Computed values

With r²SCAN, we obtain for wurtzite ZnS [P63mc] a modulus of rigidity (G) of 35 GPa and an elastic modulus of 92 GPa. When it is measured, the shear modulus is 33.3 GPa (single crystal) and the Young's modulus is 87.3 GPa (single crystal).
With r²SCAN, we obtain for tetragonal NaPrO2 [I4_1/amd, No. 141] a specific heat at constant volume at 298 K of 0.442 J g⁻¹ K⁻¹.
Calculations on trigonal Mn2Fe3Al4 [P-3m1, No. 164] with r²SCAN yield a density of 5.44 g/cc.
Calculations on CuMg(SeO4)2 [P21/c] with r2SCAN+U yield a Mg quadrupolar coupling magnitude of 5.45 MHz, a position of the highest-frequency peak in the magnesium NQR spectrum of 1.52 MHz, a selenium electric field gradient (V_zz) of -3.73 ×10²¹ V/m² and a quadrupole asymmetry parameter for selenium of 0.58.
With r2SCAN+rVV10, we obtain for the CsCl-type OsAl(110) surface (6.4 Å film) an electronic DOS in a window of about ±0.2 eV centered on the Fermi energy of 0.914 states/eV per atom.
With r²SCAN, we obtain for monoclinic BaMg3TiN4 [Cm, No. 8] an E_form of -1.20 eV atom⁻¹.
With r²SCAN, we obtain for orthorhombic La2Ag2Au [Amm2, No. 38] a DOS at the Fermi level of 0.68 per eV per atom.
With r²SCAN, we obtain for tetragonal Mg2Rh4GaGe [P4/mmm, No. 123] a Rh-4d N(E_F) per eV per Rh atom of 0.27, a Ga-4s N(E_F) per eV per Ga atom of 0.031, a Ga-4p N(E_F) per eV per Ga atom of 0.11, a Ge-4s N(E_F) per eV per Ge atom of 0.025 and a Ge-4p N(E_F) per eV per Ge atom of 0.13.
Calculations on tetragonal Ti4CuNi [P4/mmm, No. 123] (at 4 GPa) with EAM (force field) yield a V/N of 15.0 Å³/atom.
Calculations on monoclinic Th2Cr2C3 [C2/m, No. 12] with PBEsol yield a modulus of rigidity (G) of 74 GPa and an elastic modulus of 193 GPa.
Calculations on rhombohedral NaAg2IrCl6 [R-3, No. 148] with HSE06 yield a calculated bandgap of 3.49 eV.
With r2SCAN+rVV10, we obtain for Nb3Te2 [I4/mmm] a square root of the c-axis mean-square displacement (MSD) of Nb at 298 K of 0.097 Å, an rms displacement of Nb perpendicular to c at 298 K of 0.070 Å, a square root of the c-axis mean-square displacement (MSD) of Te at 298 K of 0.099 Å and an rms displacement of Te perpendicular to c at 298 K of 0.082 Å.
Calculations on the 193Ir Mössbauer spectrum of trigonal NaIrTl2H6 [P-3m1, No. 164] with r²SCAN yield an Ir Mössbauer shift δ (w.r.t. Ir metal) of 0.45 mm/s.
Calculations on rhombohedral Ce8C3O4N [R-3m, No. 166] with r²SCAN yield a 2p orbital population per O atom (occupied states) of 4.7, a centre of gravity of the occupied O 2p states with respect to the Fermi energy of -4.96 eV, a 2p orbital population per N atom (occupied states) of 3.9 and a centre of gravity of the occupied N 2p states with respect to the Fermi energy of -2.90 eV.
With r²SCAN, we obtain for tetragonal MgScSn2 [P4/mmm, No. 123] a frequency of the lowest Γ-point optical mode (negative values denote imaginary frequencies) of 96.58 cm^-1.
With r²SCAN, we obtain for tetragonal Ti2RuGe2 [P4/mbm, No. 127] a volume-normalized absorption cross section of a small nanosphere in water (400–700 nm) of 12 μm²/μm³ and a volume-normalized absorption cross section of a small nanosphere in water (700–1350 nm) of 5.0 μm²/μm³.
Calculations on orthorhombic Ho2FeC4 [Ibam, No. 72] with r²SCAN (remark: metallic, and in good metals electrons carry most of the heat) yield a K/G of 2.19, a longitudinal speed of sound of 5.58 km/s, a transverse acoustic velocity of 2.97 km/s, a mean acoustic wave velocity of 3.32 km/s, a Debye temperature of 425 K and a κ_L,min of 1.2 W/m·K.
Calculations on CuAu-ordered InGaP2 [P-4m2] with r²SCAN yield a largest squared electromechanical coupling factor for thickness-shear vibration of 0.1 %, a maximum effective transverse piezoelectric stress constant of a clamped thin film of 0.09 C/m² and a maximum thin-film energy harvesting figure of merit of 0.1 GPa.
Calculations on cubic AlAs(110) deposited on orthorhombic AlGaN2(100) [wurtzite (11-20)] with r2SCAN+rVV10 yield a work of separation of 1.41 J m-2, a smallest cross-interface atomic separation of 1.84 Å and an interface dipole of 0.11 eV.
With r2SCAN+rVV10, we obtain for HfGeSi [Fdd2] a V/N of 16.6 Å³/atom.
With r2SCAN with HSE06 band edges, we obtain for interstitial H in triclinic Fe3Al2Si3 [P-1, No. 2] (in the growth that favours it most) (remark: further charges may be stable) a formation energy ΔE_f with the Fermi level at the center of the bandgap of 1.45 eV.
Calculations on the CdTe(001)–ZrGa interface with r²SCAN yield an areal energy density of the interface of 0.14 J m-2.
With MACE-MPA-0 (machine-learned potential), we obtain for the neutral Al vacancy in monoclinic Ca6Al2O [C2/m, No. 12] (36-atom cell, from the pure elements) a defect formation energy of 1.20 eV.
Calculations on triclinic CoV3(PO4)4 [P1, No. 1] with r2SCAN+U yield a spontaneous magnetization of 0.085 T.